## Ga4BP4Sb (R3m, no. 160), at 9 gigapascals
DFT (PBEsol) results
wavenumber of the lowest-lying optical phonon at the Brillouin zone centre (negative if imaginary): 30.68 cm^-1

## Tl3H2F (I4/mmm, no. 139)
DFT (PBEsol) results
wavenumber of the lowest-lying optical phonon at the Brillouin zone centre (negative if imaginary): -442.8 cm^-1

## ordered Mg0.5Zn0.5Se0.5Te0.5 (Cc, no. 9)
r2SCAN meta-GGA results
wavenumber of the lowest-lying optical phonon at the Brillouin zone centre (negative if imaginary): 65.08 cm^-1
relative permittivity εr (electronic contribution, averaged over directions): 5.769
directionally averaged long-wavelength refractive index: 2.402

## Mg2ScSn (P4/mmm, no. 123)
DFT (PBEsol) results
wavenumber of the lowest-lying optical phonon at the Brillouin zone centre (negative if imaginary): 143.1 cm^-1

## strontium fluoride (P-62m, no. 189), with the lattice vectors of BaF2
r2SCAN meta-GGA results
wavenumber of the lowest-lying optical phonon at the Brillouin zone centre (negative if imaginary): -73.14 cm^-1
relative permittivity εr (electronic contribution, averaged over directions): 2.178
directionally averaged long-wavelength refractive index: 1.476
birefringence (ne − no): -0.016
expt.: SrF2 (Fm-3m): electronic permittivity = 2.07 (on a single crystal); unstrained SrF2 (C1, Fm-3m): refractive index = 1.442 (at 589 nm)

## AuVS2 (R-3m, no. 166)
HSE06 hybrid DFT results
wavenumber of the lowest-lying optical phonon at the Brillouin zone centre (negative if imaginary): 90.07 cm^-1

## Ti3Ir2AgGaAl2 (Amm2, no. 38)
DFT (PBEsol) results
wavenumber of the lowest-lying optical phonon at the Brillouin zone centre (negative if imaginary): 86.39 cm^-1

## Ca2PbS3 (P-3m1)
r2SCAN meta-GGA results
wavenumber of the lowest-lying optical phonon at the Brillouin zone centre (negative if imaginary): 58.23 cm^-1
κl,avg (300 K): 2.858 W/m-K
phonon thermal conductivity κph in the plane normal to c at room temperature: 3.181 W/m-K
c-axis phonon thermal conductivity κph at room temperature: 2.211 W/m-K
Tr(κL)/3 at room temperature with zero isotopic mass variance: 2.878 W/m-K